Li2O in Fm-3m was studied in PBE, where its calculated smallest valence-to-conduction band gap at the same k-point equals 5.427 eV.
orthorhombic BaCdTe2 in Pnma, No. 62 was studied in r2SCAN, where its minimum eigenvalue of the hole effective-mass tensor equals 0.27 m_0, its maximum eigenvalue of the hole effective-mass tensor equals 3.08 m_0, its hole density-of-states effective mass equals 1.38 m_0, its splitting between the top two valence bands at the VBM equals 0.25 eV, its smallest separation ΔE_min to the next band for near-edge hole states equals 0.00 eV and its magnitude of the exchange splitting of the valence band edge equals 0.00 eV.
orthorhombic Ir2Ga2Ge in Pbcn, No. 60 was studied in r²SCAN+rVV10, where its ΔEf equals -0.45 eV/atom.
Within r2SCAN, WReAl in P4/nmm is found to have a r2SCAN full-QHA average linear CTE at 300 K of 5.7 ×10⁻⁶ K⁻¹ and a percentage of the positive CTE contribution offset by negative-Grüneisen modes at 300 K (r2SCAN) of 0.0 %.
Within PBEsol+DMFT at 600 K with a fixed double counting, paramagnetic, tetragonal RbNi2Se2 in I4/mmm, No. 139 (double counting: fixed, kelvin: 600) is found to have a band gap of the paramagnetic state from DMFT of 0.0 eV, a ratio of the DMFT effective mass to the band mass of 1.9, a Sommerfeld constant per formula unit calculated within DMFT of 29.1 mJ/(mol K²), a largest PM-state long-lived site magnetic moment along one axis calculated with DMFT of 0.4 μ_B and a largest unscreened (instantaneous) local moment along one axis within DMFT of 1.07 μ_B. As measured, RbNi2Se2 (I4/mmm) has a band gap of 0 eV (metallic, no gap).
Within band alignment (HSE06, as a correction to r²SCAN+rVV10), tetragonal CuAlGeSe4(001) in I-4, No. 82 (against: TiO2) is found to have a HSE06 conduction band offset at the most stable surface relative to rutile TiO2 of 0.86 eV, an energy barrier for hole transfer from rutile-phase TiO2 calculated with HSE06 of -2.81 eV and a min(CBO, VBO) with respect to rutile TiO2 (HSE06) of -2.81 eV.
rhombohedral Nb2IrPtSn2 in R3m, No. 160 was studied in r²SCAN with spin-orbit coupling, where its r2SCAN mean spin splitting at EF equals 61 meV.
hexagonal ordered Ta0.5Nb0.5C in P-6m2, No. 187 was studied in r2SCAN, where its density of states within about 0.2 eV of the Fermi energy equals 0.421 states/eV per atom, its mean magnitude of the group velocity on the Fermi surface equals 6.291 10⁵ m/s, its Drude plasma energy ħω_p averaged over directions equals 6.348 eV, its free-carrier plasma energy in the ab plane equals 5.595 eV, its Drude ħω_p (c-axis component) equals 7.634 eV and its direction-averaged resistivity scaling figure of merit (ρ0λ) equals 9.030 10⁻¹⁶ Ω m².
triclinic Rb2SbBrCl4 in P1, No. 1 was studied in a fit to the RPA's screening (on r²SCAN's bands), where its inverse screening length μ equals 1.21 Å⁻¹.
Within r²SCAN+U, orthorhombic TlMn2F5 in Cmmm, No. 65 is found to have a volume per atom of 14.8 Å³/atom.
Within r2SCAN, hexagonal NaRhPtZn3 in P6/mmm, No. 191 is found to have a crystal density of 8.49 g/cm3, a cohesion energy of 3.13 eV/atom and a D(EF) of 0.34 per eV per atom.
Within PW91, trigonal TaRuCN in P3m1, No. 156 is found to have a density of states within about 0.2 eV of the Fermi energy of 0.349 states/eV per atom and a mean magnitude of the group velocity on the Fermi surface of 5.849 10⁵ m/s.